When Pd3AuSn2 in Pmc21 is calculated with r²SCAN, the formation energy relative to the convex hull is 60 meV/atom, the cohesive energy is 4.08 eV atom⁻¹, the density of states at the Fermi energy is 0.31 per eV per atom, the band value of the electronic specific heat coefficient is 4.38 mJ/(mol K²), the mass per unit volume is 11.95 g/cc and the formation enthalpy with spin-orbit coupling is -0.367 eV atom⁻¹.
When Ti2BiSb in Pbcm is calculated with r²SCAN, the formation energy relative to the convex hull is 18 meV/atom, the cohesive energy is 3.95 eV atom⁻¹, the density of states at the Fermi energy is 0.66 per eV per atom, the band value of the electronic specific heat coefficient is 6.24 mJ/(mol K²), the mass per unit volume is 7.71 g/cc and the formation enthalpy with spin-orbit coupling is -0.380 eV atom⁻¹.
When Ag3NpF8 in I4/mmm is calculated with r2SCAN+U, the formation energy relative to the convex hull is 5 meV/atom, the density of states at the Fermi energy is 0.64 per eV per atom, the band value of the electronic specific heat coefficient is 18.1 mJ/(mol K²), the mass per unit volume is 6.85 g/cc and the density of states at the Fermi energy including spin-orbit interaction is 0.67 per eV per atom.
When TiTaRh2 in P4/mmm is calculated with r²SCAN, the formation energy relative to the convex hull is 78 meV/atom, the cohesive energy is 6.49 eV atom⁻¹, the density of states at the Fermi energy is 0.81 per eV per atom, the band value of the electronic specific heat coefficient is 7.64 mJ/(mol K²), the mass per unit volume is 11.85 g/cc and the formation enthalpy with spin-orbit coupling is -0.610 eV atom⁻¹.
When Mg8AuZn2 in Immm is calculated with r²SCAN, the formation energy relative to the convex hull is 40 meV/atom, the cohesive energy is 1.99 eV atom⁻¹, the density of states at the Fermi energy is 0.27 per eV per atom, the band value of the electronic specific heat coefficient is 7.2 mJ/(mol K²), the mass per unit volume is 4.04 g/cc and the formation enthalpy with spin-orbit coupling is -0.168 eV atom⁻¹.
We ran r²SCAN on SrMgCu2Zn in Imm2 and found that its formation energy relative to the convex hull is 113 meV/atom, its cohesive energy is 2.60 eV atom⁻¹, its density of states at the Fermi energy is 0.49 per eV per atom, its band value of the electronic specific heat coefficient is 5.80 mJ/(mol K²) and its mass per unit volume is 5.02 g/cc.
When MgPdPt2 in P4/mmm is calculated with r²SCAN, the formation energy relative to the convex hull is 3 meV/atom, the cohesive energy is 4.86 eV atom⁻¹, the density of states at the Fermi energy is 1.01 per eV per atom, the band value of the electronic specific heat coefficient is 9.52 mJ/(mol K²), the mass per unit volume is 14.25 g/cc and the formation enthalpy with spin-orbit coupling is -0.552 eV atom⁻¹.
When Sr2Pd4In3 in Cmce is calculated with r²SCAN, the formation energy relative to the convex hull is 31 meV/atom, the cohesive energy is 3.71 eV atom⁻¹, the density of states at the Fermi energy is 0.43 per eV per atom, the band value of the electronic specific heat coefficient is 9.09 mJ/(mol K²) and the mass per unit volume is 7.97 g/cc.
We ran r²SCAN on TaRuSi in P-62m and found that its formation energy relative to the convex hull is 31 meV/atom, its cohesive energy is 6.99 eV atom⁻¹, its density of states at the Fermi energy is 0.72 per eV per atom, its band value of the electronic specific heat coefficient is 5.07 mJ/(mol K²), its mass per unit volume is 11.78 g/cc and its formation enthalpy with spin-orbit coupling is -0.680 eV atom⁻¹. Experiment gives TaRuSi (Ima2) a Sommerfeld coefficient of 7.86 mJ/(mol K²) (at low temperatures, from the heat capacity, on a polycrystal).
When FeRhPd2 in P4mm is calculated with r²SCAN, the formation energy relative to the convex hull is 58 meV/atom, the cohesive energy is 4.67 eV atom⁻¹, the density of states at the Fermi energy is 0.60 per eV per atom, the band value of the electronic specific heat coefficient is 5.68 mJ/(mol K²) and the mass per unit volume is 10.82 g/cc.
We ran r2SCAN+rVV10 on Tl5CeSe4 in C2/m and found that its formation energy relative to the convex hull is 16 meV/atom, its cohesive energy is 3.56 eV atom⁻¹, its density of states at the Fermi energy is 0.24 per eV per atom, its band value of the electronic specific heat coefficient is 5.7 mJ/(mol K²), its mass per unit volume is 7.88 g/cc and its formation enthalpy with spin-orbit coupling is -0.822 eV atom⁻¹.
When MgTi4Se8 in C2/m is calculated with r²SCAN, the formation energy relative to the convex hull is 4 meV/atom, the cohesive energy is 4.48 eV atom⁻¹, the density of states at the Fermi energy is 0.50 per eV per atom, the band value of the electronic specific heat coefficient is 15.3 mJ/(mol K²) and the mass per unit volume is 4.87 g/cc.